Simulation summary

Mn (R-3m), -1% biaxial strain in the (0001) plane
functional: r2SCAN
lowest zone-center optical phonon frequency (negative if imaginary): 125.3 cm-1

In4P3Sb (R3m)
functional: PBEsol
lowest zone-center optical phonon frequency (negative if imaginary): 30.87 cm-1

Mn2Fe2PtNi3 (C2/m)
functional: PBEsol+DMFT
calculated bandgap energy: 0.00 eV

zinc-blende InP (F-43m), H in an interstitial position (H_i)
functional: HSE06
remark: shallow levels aren't counted
highest stable charge state: 1 e
lowest stable net charge: -1 e

BaTeO4 (P21/c)
functional: r2SCAN
average volume per atom: 16.9 Å^3/atom
lab value: volume 16.71 Å³/atom (295 K, diffraction)

Sc6CN2S3 (C2/m)
functional: r2SCAN
C46: 11.4 GPa

La3Sc5O12 (Ia-3d)
functional: HSE06
calculated bandgap energy: 5.22 eV

NiMn2O4 (Fdd2)
functional: r2SCAN
site-averaged Ni spin moment (incl. induced contributions): 1.9 Bohr magnetons
site-averaged Mn spin moment (incl. induced contributions): 3.88 Bohr magnetons

TlCu2VTe4 (Cc), temperature: 600, bands: hse06, carriers: holes, doping: 19
functional: perturbation theory (r2SCAN)
optical dielectric constant (AMSET input): 11.4

PbTe (110)/ZnSe (110) junction
functional: r2SCAN+rVV10 with HSE06 band edges
valence band offset of the film with respect to the substrate: 0.926 eV
conduction band offset of the film with respect to the substrate: -1.03 eV

Ca5V3O13 (P63/m)
functional: r2SCAN
highest magnetic moment on any atom: 0.88 Bohr magnetons
Js: 0.00 T
min(E_non-FM) − EFM: -12 meV per magnetic atom

Ba6Co11Ga2O26 (P-3m1)
functional: r2SCAN+U
magnetic moment: 0.16 μB per atom

baddeleyite-type HfO2, Ba–Lu complex (Ba_Hf–Lu_Hf)
functional: HSE06
remark: shallow levels aren't counted
lowest stable net charge: -3 e

HfN (P63/mmc)
functional: r2SCAN
formation enthalpy: -1.89 eV/atom
lab value: HfN (Fm-3m): formation enthalpy -373.6 kJ/mol (298.15 K)

CaSeO4 (I41/a)
functional: r2SCAN shifted to the HSE06 gap
direct absorption onset at α = 1 μm⁻¹: 5.86 eV
calculated absorption onset relative to the band gap: 0.08 eV
direct absorption onset at α = 10 μm⁻¹: 6.60 eV
direct absorption coefficient at 589 nm: 0.00 per μm
ideal PCE at 0.5 μm absorber thickness (direct transitions only): 0.0 %

Ca3Al2P4 (C2/c), (10-1) surface
functional: r2SCAN+rVV10
surface electron affinity (semilocal DFT): 2.63 eV
surface ionization potential (semilocal DFT): 4.12 eV

C12H18N2S4 (P21/c)
functional: r2SCAN+rVV10
mean atoms-in-molecules (AIM) basin volume for C: 8.8 Å3
mean atoms-in-molecules (AIM) basin volume for H: 6.3 Å3
mean atoms-in-molecules (AIM) basin volume for N: 15.3 Å3
mean atoms-in-molecules (AIM) basin volume for S: 25.9 Å3

Ho3Ag3Ga8 (Immm)
functional: r2SCAN
nearest-neighbour spacing d(Ga–Ga): 2.47 angstrom
closest Ag–Ga contact distance: 2.62 angstrom
closest Ho–Ga contact distance: 3.06 angstrom

Li2N2C2SO (Pm)
functional: rev-vdW-DF2
calculated bandgap energy: 4.04 eV

Tl5UTe5 (P-1)
functional: r2SCAN+rVV10
closest U–Te contact distance: 2.93 angstrom
closest Tl–Te contact distance: 3.24 angstrom

Sr6AgIn3 (P21/m)
functional: r2SCAN
mean Bader charge on strontium atoms: 1.19 e
mean Bader charge on silver atoms: -1.94 e
mean Bader charge on indium atoms: -1.74 e

FeBON (P4/nmm)
functional: r2SCAN
plasma energy ħω_p: 1.54 eV
square root of the mean-square Fermi velocity: 2.88 ×10⁵ m/s
product of electrical resistivity ρ and carrier mean free path λ: 64.0 ×10⁻¹⁶ Ω m²
minimum unscreened plasma frequency: 0.36 eV
maximum plasma frequency: 1.87 eV
resistivity–mean free path product along the best axis: 43.3 ×10⁻¹⁶ Ω m²

P6322 Ni3N(11-21) on P41212 TeO2(100)
functional: r2SCAN+rVV10
minimum atom–atom distance between film and substrate: 1.90 angstrom
interface dipole potential step ΔV: 1.01 eV

Sc2Hf2BiSb (I4mm)
functional: r2SCAN
remark: metallic, and in good metals electrons carry most of the heat
bulk/shear modulus ratio: 2.15
longitudinal elastic wave velocity (vl): 3.95 km/s
transverse speed of sound: 2.12 km/s
vm: 2.37 km/s
θ_Debye: 247 K
minimum lattice thermal conductivity: 0.56 W/m·K

SnO2 (Pbcn), (010) surface, 2 O termination above 2 Sn, from the bulk band edges
functional: r2SCAN
surface ionization energy: 7.65 eV
lab value: SnO2 (rutile, P42/mnm): surface ionisation energy 8.5 eV

PdHg (P213), (001) surface, 7.8 Å thick
functional: v2-sregTM
density of states within about 0.2 eV of the Fermi energy: 0.375 states/eV per atom

Zr2Ni2Pd2InAl (P-4m2)
functional: r2SCAN
formation enthalpy: -0.63 eV/atom

hexagonal La2O3 (P-3m1), F–Sr complex (F_O–Sr_La)
functional: HSE06
binding energy of the complex (F_O (q = +1) + Sr_La (q = 0) -> (F_O–Sr_La) (q = +1), energy cost of separating the pair): 0.10 eV
binding energy of the complex (F_O (q = +1) + Sr_La (q = -1) -> (F_O–Sr_La) (q = 0), energy cost of separating the pair): 0.22 eV
binding energy of the complex (F_O (q = -1) + Sr_La (q = -1) -> (F_O–Sr_La) (q = -2), energy cost of separating the pair): -0.03 eV

BaHfRuO6 (P312), 99Ru Mössbauer spectroscopy
functional: r2SCAN
Ru isomer shift relative to Ru metal: 0.28 mm/s
eQV_zz(Ru): -0.98 mm/s
electric field gradient (EFG) Vzz at ruthenium nuclei: -12.7 ×10²¹ V/m²
quadrupole asymmetry parameter for ruthenium: 0.07

KNa2AsBr6 (R3)
functional: HSE06
calculated bandgap energy: 4.07 eV

Pd4Ga3Al (R3)
functional: r2SCAN
plasma energy ħω_p: 4.41 eV
square root of the mean-square Fermi velocity: 6.55 ×10⁵ m/s
product of electrical resistivity ρ and carrier mean free path λ: 17.3 ×10⁻¹⁶ Ω m²
minimum unscreened plasma frequency: 4.29 eV
maximum plasma frequency: 4.46 eV
resistivity–mean free path product along the best axis: 16.9 ×10⁻¹⁶ Ω m²

SnGe2S6 (C2/c)
functional: r2SCAN+rVV10
mean atoms-in-molecules (AIM) basin volume for Sn: 18.1 Å3
mean atoms-in-molecules (AIM) basin volume for Ge: 12.8 Å3
mean atoms-in-molecules (AIM) basin volume for S: 29.2 Å3